r2SCAN+rVV10 predicts that Cl8Cs6Zn (R-3, #148) has a convex hull distance ΔE_hull of 86 meV per atom, a cohesive energy of 3.24 eV atom⁻¹ and a ρ_calc of 3.65 g/cm3.

r2SCAN gives Sc3Si5 on BAs(110) an interfacial energy of 0.13 J/m².

r2SCAN, intrinsic part, bands filled at 300 K gives Bi3In4 (Cmcm, #63) a r2SCAN spin Hall conductivity with spin polarization parallel to the spin current of 337 ħ/e S/cm and a r2SCAN SHC of 357 ħ/e S/cm.

In experiments on La2S3 (Pnma), a = 7.66, b = 4.22, c = 15.95 Å (diffraction, on the paper's own axes). PBE gives La2S3 (Pnma) a lattice parameter along the a axis of 7.624 Å, a cell length b of 4.163 Å and a lattice parameter c of 15.892 Å.

r2SCAN predicts that Ag2Al3Y2 (C2/m, #12) has a bulk modulus of 86 GPa.

r2SCAN-L predicts that MgO2Zn (P4/mmm, #123) (1/1 superlattice) has a volume of 9.6 Å³ per atom.

r2SCAN+rVV10 predicts that a neutral In-site vacancy (V_In) in luzonite-type As4GaIn3 (P-43m, #215) (in the indium-rich limit) has a formation energy without structural relaxation of 4.13 eV.

r2SCAN predicts that Ag8AuCa3 (R3m, #160) has a distance between nearest silver atoms of 2.78 Å, a shortest Ca–Ag bond length of 3.11 Å and a shortest Ag–Au bond length of 3.16 Å.

PBEsol predicts that Au3In (Pmmn) (+1.5% biaxial strain in the (001) plane, other dimensions held) has a wavenumber of the lowest-lying optical phonon at the Brillouin zone centre (negative if imaginary) of 42.97 cm^-1.

r2SCAN predicts that Cu2O3 (R-3c) (at 300 K) has a cubic anharmonic force as a percentage of the harmonic force at classical thermal displacements of 15, a four-phonon share of heat-carrying phonon scattering in per cent of 2 and a percentage of κ_lat carried by phonon coherences of 1.

r2SCAN predicts that Ca2MgNpO6 (P2_1/c, #14) has a Np atomic magnetic moment μ(Np) of 1.00 μ_B.

r2SCAN predicts that Ca2NiRh4Sb3 (P-4m2) has a d ln M/d ln V of 2.14 and an inverse volume compressibility of 113 GPa.

r2SCAN with HSE06 band edges gives a F atom occupying an O lattice site (F_O) in N12OP6Zn4 (I-43m, #217) an emission bandwidth at room temperature for hole capture by a center of charge -1 of 0.65 eV.

r2SCAN+rVV10 gives AgCl5CsPu (C2/c, #15) a valence-band separation Ev1 − Ev2 within the VBM spin channel of 0.00 eV and a magnitude of the VBM offset between spin channels of 1.39 eV.

r2SCAN gives Ti3VC3 (Cmcm) a ρλ along the worst axis of 39.0 ×10⁻¹⁶ Ω m².

r2SCAN+rVV10 shifted to the HSE06 gap predicts that C7H5CuN6S (P2_1/c, #14) has a static index of refraction (electronic only) of 2.03, an electronic dielectric constant of 4.11, an index of refraction at 589 nm of 2.14, an optical anisotropy Δn in the long-wavelength limit of 0.589, a birefringence at 589 nm of 0.717 and a direct absorption onset at α = 1 μm⁻¹ of 1.74 eV.

r2SCAN gives HfZr2As3 (Immm) an unscreened Drude ħω_p of 5.64 eV, a minimum principal-axis bare plasma energy ħω_p,min of 5.06 eV, a ħω of the lowest plasmon of 18.92 eV, a solar absorptance at zero transmittance of 44 %, a visible light transmittance of a 10 nm film of 39 % and a spectral width of the indefinite-permittivity range of 0.00 eV.

r2SCAN gives CaHf2N3 (P-3m1, #164) a surface energy of the most stable facet and termination of 1.36 J/m² and a work function ϕ of the energetically favoured termination of the easiest-to-form crystal face of 1.74 eV.

r2SCAN with HSE06 band edges gives an O-site vacancy (V_O) in BeCd2O3 (Cmc2_1, #36) (Wyckoff position 4a (0, 0.41, 0.16)) (remark: further charges may be stable) a no. of unpaired electrons for defect charge +2 of 0.00, a no. of unpaired electrons for defect charge +1 of 1 and a no. of unpaired electrons for defect charge 0 of 0.00.

r2SCAN gives CuF2Sr2Te2 (P-4m2, #115) (T = 300 K) a cubic anharmonic force as a percentage of the harmonic force at classical thermal displacements of 25, a four-phonon share of heat-carrying phonon scattering in per cent of 7 and a percentage of κ_lat carried by phonon coherences of 4.

r2SCAN+U gives EuF6LiNi (P-31c, #163) a shortest Ni–F bond length of 2.00 Å, a shortest Li–F bond length of 2.01 Å and a shortest Eu–F bond length of 2.25 Å.

r2SCAN predicts that CaP (calcium monophosphide) (P-62m, #189) (T = 600 K) has a κph of 4.2 W/m·K, a kL (no isotope scattering) of 4.2 W/m·K, a phonon thermal conductivity κph in grains of size 100 nm of 3.3 W/m·K, a thermal diffusivity due to phonons of 2.5 mm²/s, a CV per unit volume of 1.68 MJ/(m³ K) and a heat-capacity-weighted relative anharmonic linewidth (% of phonon frequency) of 2.6.

r2SCAN gives Li2MgGeTe4 (I-4) a volume of 31.4 Å³ per atom.

PBEsol gives C2Li2N2SSe (P1, #1) (P1 configuration, 67% heteroatomic pairs) a hole effective mass mh* harmonically averaged over directions of 1.404 m_e and a ΔE relative to the Pm configuration of -0.347 meV per atom.